RbSc(SO4)2 (P-3m1) by r2SCAN meta-GGA → field gradient Vzz (Rb) 1.48 ×10²¹ V/m², field gradient's asymmetry (Rb) 0.00, quadrupole coupling size (Rb) 4.78 MHz, highest NQR line (Rb) 2.39 MHz, field gradient Vzz (Sc) 0.174 ×10²¹ V/m², field gradient's asymmetry (Sc) 0.00
NbPtB (Cmcm) by r2SCAN meta-GGA → bulk modulus 273 GPa
Ba4Po3O10 (I4/mmm) by r2SCAN meta-GGA → volume 17.9 Å³/atom
MgAg2Au6 (C2/m) by r2SCAN meta-GGA → colour CIELAB (L*) 90, colour CIELAB (a*) 4, colour CIELAB (b*) 16, colour CIELAB (C*) 16
(001) Lu2WO6 surface (P2/c), terminated by a half layer of Lu, with 2 O beneath, from the bulk band edges by r2SCAN meta-GGA → surface electron affinity 2.94 eV
tetragonal BiOCl by B3LYP (remark: it relaxed far from the starting structure) → theoretical least direct gap 4.72 eV; vs observed: smallest direct gap = 3.5 eV (298 K, optical absorption)
gold(111) on top of mercuric fluoride (111), fit 2 by r²SCAN+rVV10 → shortest distance across 2.38 Å, interface dipole -1.06 eV
NiSb2F8 (C2/c) by r²SCAN+U and HSE06 → strongest infrared line 268 cm-1, strongest infrared line's intensity 501 km/mol, total infrared intensity 2905 km/mol, highest polar longitudinal frequency 643 cm-1
MoWO5 (Amm2) by HSE06 hybrid DFT → energy of formation -1.91 eV/atom
ScGa2 (Cmcm) by PET-OMAD-S (machine-learned potential) → volume 17.8 Å³/atom; vs observed: ScGa2 (Imma): volume = 18.06 Å³/atom (diffraction)
BaMg3CrO4(PO4)2 (P-3) by r²SCAN+rVV10 → density 3.75 g/cm³, energy above competing phases 53 meV/atom, cohesive energy 5.53 eV/atom
(110) Mo2O5 surface (I-4) by r2SCAN meta-GGA → surface energy 0.83 J/m2
Cd3NCl2I (Pm) by r²SCAN+rVV10 → density 4.970 g/cm³, mean distance to the nearest neighbour 2.368 Å, lattice constant a 6.723 Å, lattice constant b 3.995 Å, lattice constant c 6.846 Å, β of the conventional cell 93.87 °
(102) LaMoAsO surface (P4/nmm), MoO-terminated, with As beneath by r2SCAN meta-GGA → outer atoms move out from slab middle (Mo) -0.60 Å, outer atoms move out from slab middle (O) 0.08 Å
BaTa2O6 (P-31m), at T = 300 K by r2SCAN meta-GGA → frequency below which heat is carried (50%) 56 cm-1, frequency below which heat is carried (90%) 222 cm-1
AgGa3Al12 (P4/mmm) by r2SCAN meta-GGA → plasma frequency 8.82 eV, rms Fermi velocity 11.3 ×10⁵ m/s, resistivity times mean free path 7.73 ×10⁻¹⁶ Ω m², lowest plasma frequency 7.11 eV, highest plasma frequency 9.56 eV, resistivity times mean free path along best axis 6.77 ×10⁻¹⁶ Ω m²
copper germanium telluride (010)/zinc telluride (110) Schottky contact by r²SCAN+rVV10 with HSE06 band edges (remark: this method failed a lab check: a barrier's change between two metals on one substrate) → electron barrier 1.72 eV, hole barrier 0.317 eV
BaCuAsS3 (Pbam) by r2SCAN meta-GGA → energy above hull 0.0 meV/atom, cohesive energy 3.98 eV/atom, density 4.15 g/cm³
triiron silicide (110) on top of CuMnAs(001) by r²SCAN+rVV10 → work of separation 3.65 J/m², shortest distance across 2.36 Å, contact potential 0.181 eV
Ruddlesden-Popper SrLa2Al2O7 (I4/mmm), Sr-on-La antisite, under the most favorable growth conditions for the defect by r²SCAN with HSE06 band edges (remark: further charges may be stable) → formation energy with Fermi level at valence band top (charge +1) 1.51 eV, formation energy with Fermi level at valence band top (charge 0) 1.00 eV, formation energy with Fermi level at valence band top (charge -1) 1.74 eV
Co2FeAl(110) on top of YPt2(110) by r²SCAN+rVV10 → work of separation 3.40 J/m², shortest distance across 2.46 Å, contact potential 0.47 eV
MgNiO3 (R-3), at T = 600 K by r²SCAN+U → frequency below which heat is carried in 100 nm grains (50%) 144 cm-1, frequency below which heat is carried in 100 nm grains (90%) 325 cm-1
(01-12) LiMgIn surface (P3m1) by r2SCAN meta-GGA → surface energy 0.56 J/m2
AlSiTe3 (R-3) by r2SCAN meta-GGA → volume 30.4 Å³/atom
Au8InGa2 (C2/m) by r2SCAN meta-GGA → states at the Fermi level per eV per atom of its element (Au 5d) 0.072, states at the Fermi level per eV per atom of its element (In 5s) 0.10, states at the Fermi level per eV per atom of its element (In 5p) 0.34, states at the Fermi level per eV per atom of its element (Ga 4s) 0.094, states at the Fermi level per eV per atom of its element (Ga 4p) 0.28
FeCoRh4Ga2 (P4/mmm) by r2SCAN meta-GGA → plasma frequency 4.19 eV, rms Fermi velocity 7.62 ×10⁵ m/s, resistivity times mean free path 26.5 ×10⁻¹⁶ Ω m², lowest plasma frequency 4.18 eV, highest plasma frequency 4.20 eV, resistivity times mean free path along best axis 26.4 ×10⁻¹⁶ Ω m²
KTlF2 (P2_1/m) by r2SCAN meta-GGA → distance to the next valence band 0.08 eV
La2CuAu3Ge4 (P-4m2) by r2SCAN meta-GGA → plasma frequency 4.15 eV, rms Fermi velocity 6.18 ×10⁵ m/s, resistivity times mean free path 19.6 ×10⁻¹⁶ Ω m², lowest plasma frequency 3.26 eV, highest plasma frequency 4.52 eV, resistivity times mean free path along best axis 16.4 ×10⁻¹⁶ Ω m²
amorphous hafnium lanthanum aluminum zirconium oxide (Hf0.37La0.31Al0.25Zr0.07O1.72) by r²SCAN+rVV10 (remark: a learned potential made the glass) → Cahill-Pohl minimum thermal conductivity at 300 K 0.89 W/(m K), Cahill-Pohl minimum thermal conductivity at high temperature 0.99 W/(m K), longitudinal speed of sound 4.95 km/s, transverse speed of sound 2.57 km/s
Mg2NbN3 (C2/c), native Nb interstitial by r²SCAN with HSE06 band edges (remark: further charges may be stable) → unpaired electrons (charge +5) 0.00, unpaired electrons (charge +3) 0.00, unpaired electrons (charge +2) 1, unpaired electrons (charge 0) 3
MAX-phase Ti2GaC, substitutional B on the C site, 1-in-8 replacement by DFT (PBEsol) → substitution energy 1.54 eV
YScGa3 (Cmcm) by r2SCAN meta-GGA → mean Bader charge (Y) 1.64 e, mean Bader charge (Sc) 1.51 e, mean Bader charge (Ga) -1.05 e